By experiment, one obtains for Yb6Fe23 (Fm-3m, 116 atoms per cell, diffraction) a volume of the unit cell of 1706 Å³.
Measurements on AgZnF3 (cubic perovskite, Pm-3m, Z = 1) yield a volume of the unit cell of 63.04 Å³.
By experiment, one obtains for Zn4B6O13 (I-43m, 46 atoms per cell, 80 K, diffraction) a volume of the unit cell of 417.3 Å³.
By experiment, one obtains for NaZr2P3O12 (rhombohedral NASICON, R-3c, hexagonal axes, Z = 6) a volume of the unit cell of 1531 Å³.
By experiment, one obtains for ThCoSi (I41md, Z = 4, polycrystal) a volume of the unit cell of 233.2 Å³.
Measurements on Hf3Si2 (P4/mbm, 10 atoms per cell, X-ray diffraction) yield a volume of the unit cell of 179.5 Å³.
Measurements on RbFeCl3 (P63/mmc, Z = 2, 4.2 K, neutron powder diffraction) yield a volume of the unit cell of 251.8 Å³.
Measurements on Cu3Mo2O9 (orthorhombic (average structure), Pnma, 56 atoms per cell, 12 K, Pnma setting, neutron powder diffraction) yield a volume of the unit cell of 764.5 Å³.